Calculated properties

Calculations on VB3 (R-3m, rhombohedral) with r2SCAN yield a bulk modulus B_0 of 277 GPa.

Calculations on Ba2LaBiO6 (C2/m, monoclinic) with r2SCAN yield a bulk modulus B_0 of 115 GPa.

With r2SCAN+rVV10, we obtain for Ba3PdSe4 (Pmmm) a bulk modulus B_0 of 45 GPa.

Calculations on Y3GeSe2 (Immm, orthorhombic) with r2SCAN yield a bulk modulus B_0 of 76 GPa.

Calculations on RuSb (Pnma, orthorhombic) with r2SCAN yield a bulk modulus B_0 of 158 GPa.

Calculations on BaAg3AlSi (P-6m2, hexagonal) with PBEsol yield a bulk modulus B_0 of 72 GPa.

With r2SCAN, we obtain for Nb2NiIr5 (Amm2, orthorhombic) a bulk modulus B_0 of 317 GPa.

With r2SCAN, we obtain for CdZrF6 (Fm-3m, cubic) a bulk modulus B_0 of 75 GPa.

Calculations on Sr-celsian (SrAl2Si2O8) (C2/c, monoclinic) with r2SCAN yield a bulk modulus B_0 of 92 GPa. As measured, it has a bulk modulus of 84 GPa (monoclinic feldspar, single crystal, single-crystal XRD in diamond-anvil cell).

With PBEsol, we obtain for CoPt3Cu2 (Pmm2) a bulk modulus B_0 of 226 GPa.

Calculations on LuScGe2 (Amm2, orthorhombic) with MACE-MPA-0 (machine-learned potential) yield a bulk modulus B_0 of 85 GPa.

Calculations on YGa5Al (P4/mmm, tetragonal) with r2SCAN yield a bulk modulus B_0 of 68 GPa.